| formula | symmetry | case | observed | functional | remark | result |
|---|---|---|---|---|---|---|
| Na2TiBr6 | R-3, rhombohedral | - | - | r2SCAN+rVV10 | - | formation energy -1.53 eV atom⁻¹ |
| ZrNbN2 | P-6m2 | +2.4% uniaxial strain along [11-20] | - | SCAN | - | density of states within about 0.2 eV of the Fermi energy 0.412 states/eV per atom; Fermi velocity averaged over the Fermi surface 4.180 10⁵ m/s |
| Ca2YTaO6 | P2_1/c, monoclinic | - | - | DFT (r2SCAN) | - | cell volume per atom 13.1 Å³/atom |
| LiMgCuBe3 | R3m, rhombohedral | - | - | phonons alone in PBEsol, at 300 K | - | 300 K mean free path of conduction electrons 16.6 nm |
| beta-SnS | - | - | - | DFT (r2SCAN) | - | calculated Kane energy parameter of the lowest vertical band-to-band transition 3.58 eV; calculated absorption onset relative to the band gap 0.47 eV |
| RuRh | P-3m1, trigonal | - | - | PET-MAD-S 1.6 (machine-learned potential) | - | lowest zone-centre optic mode frequency (negative when imaginary) 106.7 1/cm |
| NaBiO2 | C2/c, monoclinic | - | - | r2SCANh | - | calculated direct gap E_g^dir 2.13 eV; calculated band gap in the presence of spin-orbit coupling 2.15 eV; density ρ 7.08 g/cm3; signed distance to the hull of all other phases (positive above) -14 meV atom⁻¹ |
| 3R-NbS2 | - | sheet, layer count 2 | - | rev-vdW-DF2 | - | cleaving energy 0.46 J m⁻² |
| ScLiGe | P6_3mc, hexagonal | - | - | DFT (LDA) | - | density of states within about 0.2 eV of the Fermi energy 0.241 states/eV per atom |
| AlGe2TaO6 | R3, rhombohedral | - | - | DFT (r2SCAN) | - | modulus of rigidity 25 GPa; Young's modulus E 62 GPa |
| CsKCoO3 | Ama2, orthorhombic | - | - | DFT (r2SCAN) | - | largest atom-resolved magnetic moment 2.75 μB; J_s 0.00 T; min(E_non-FM) − E_FM -321 meV per magnetic atom |
| gamma-TiAl | - | at p = 4 GPa | - | DFT-PBEsol | - | dilatation ΔV/V -3.077 % |
| YAuAs | P63/mmc | - | - | DFT (r2SCAN) | - | formation energy -1.06 eV atom⁻¹ |
| RbYSe2 | R-3m, rhombohedral | - | - | r2SCAN+rVV10 | without LO-TO splitting | highest optical phonon frequency at Γ 212 1/cm |
| BiScTe3 | C2/m, monoclinic | - | - | r2SCAN+rVV10 | - | cell volume per atom 32.8 Å³/atom |
| NiCu2Al | F-43m, cubic | - | - | DFT (LDA) | - | density of states within about 0.2 eV of the Fermi energy 0.390 states/eV per atom; Fermi velocity averaged over the Fermi surface 8.320 10⁵ m/s |
| NbWCo6 | P-6m2, hexagonal | - | - | PET-OMat-S (machine-learned potential) | - | lowest zone-centre optic mode frequency (negative when imaginary) 113.2 1/cm |
| K2BaSnTe4 | I-42m | - | - | r2SCAN+rVV10 | - | mean refractive index change per unit pressure 65.83 10⁻³ per GPa; max. AOFM for longitudinal acoustic waves 175.3 10⁻¹⁵ s³/kg; max. Brillouin FOM (n⁷p²/ρv) 1755.2 10⁻⁹ m² s/kg |
| ThZrO4 | P4/mmm, tetragonal | - | - | DFT (r2SCAN) | - | density ρ 8.37 g/cm3; signed distance to the hull of all other phases (positive above) 130 meV atom⁻¹; crystal binding energy relative to isolated atoms 7.67 eV atom⁻¹ |
| B1 CdO | - | at p = 4 GPa | CdO (Fm-3m) at ambient pressure: optical gap 2.5 eV | BLYP | - | calculated electronic band gap 0.00 eV |
| spinel MnRh2O4 | - | - | - | DFT (LDA) | - | calculated smallest valence-to-conduction band gap at the same k-point 0.628 eV |
| AgPaO3 | R-3c | - | - | DFT (r2SCAN) | - | modulus of rigidity 45 GPa; Young's modulus E 122 GPa |
| CaNi12B6 | R-3m, rhombohedral | - | - | DFT-PBE | - | formation energy -0.36 eV atom⁻¹ |
| anatase (TiO2) | - | - | smallest direct gap 3.98 eV (anatase, experiment quoted from earlier work) | GW (G0W0 from PBE) | - | calculated smallest valence-to-conduction band gap at the same k-point 3.943 eV |
| NaAu | Pm-3m | - | - | DFT (r2SCAN) | - | smallest principal value of ħω_p 4.55 eV; α_sol (flat surface) 45 %; localized surface plasmon resonance quality factor −ε_1/ε_2 at 633 nm 0.00; reflectance at 633 nm 56 %; light transmittance τ_v of a layer of thickness 10 nm under daylight illumination 15 %; polarization contrast in reflectance at 633 nm 0 points |
| CdZnGe2O6 | P-3, trigonal | - | - | hybrid DFT (HSE06) | - | calculated direct gap E_g^dir 3.71 eV; density ρ 6.51 g/cm3 |
| TiV2P2S | P6_3/mmc, hexagonal | double counting: fixed, kelvin: 600 | - | PBEsol+DMFT at 600 K with a fixed double counting, paramagnetic | - | DMFT gap in the paramagnetic phase 0.0 eV; largest PM-state long-lived site magnetic moment along one axis calculated with DMFT 1.8 μB; largest instantaneous local magnetic moment along one axis from DMFT 2.43 μB |
| Rh2VGe | I4/mmm, tetragonal | - | - | DFT (r2SCAN) | - | modulus of rigidity 88 GPa; Young's modulus E 233 GPa |
| M'-YTaO4 | - | (010) face, 11.1 Å thick film | - | HSE06@PBE | - | surface electron affinity (EA) 2.69 eV |
| Ca2YPt | Cmcm | - | - | DFT (r2SCAN) | - | total magnetic moment per atom 0.20 μB/atom |
| Ni4PdPt | P4/mmm, tetragonal | - | - | DFT (r2SCAN) | - | largest atom-resolved magnetic moment 0.90 μB; J_s 0.59 T; magnitude of the spin polarisation of the Fermi-level density of states 70 %; min(E_non-FM) − E_FM 12 meV per magnetic atom |
| CsNa4Bi4 | P4/mmm | - | - | r2SCAN+rVV10 | - | density ρ 5.96 g/cm3; signed distance to the hull of all other phases (positive above) 159 meV atom⁻¹; crystal binding energy relative to isolated atoms 2.01 eV atom⁻¹; total DOS at the Fermi energy 0.44 per eV per atom |